DFT results

Formula & Symmetry & Method & Result & measured \\
\hline
MgRh5 & Cmmm & HSE12 & lowest optical phonon at the zone centre (negative if imaginary) 106.7 cm⁻¹ & - \\
HfSHCl & R3m & r²SCAN+D3(BJ) & hole mass (harmonic mean over directions) 0.856 m_e & - \\
GdNiO3 (gadolinium nickelate) & R-3c & r²SCAN+U & electrons per atom (filled shells, O 2p) 4.9; band centre from the Fermi level (filled shells, O 2p) -3.25 eV & - \\
InO(OH) (indium oxyhydroxide) & Pmn2_1 & r²SCAN & volume 10 Å³/atom & volume = 9.80 Å³/atom (diffraction) \\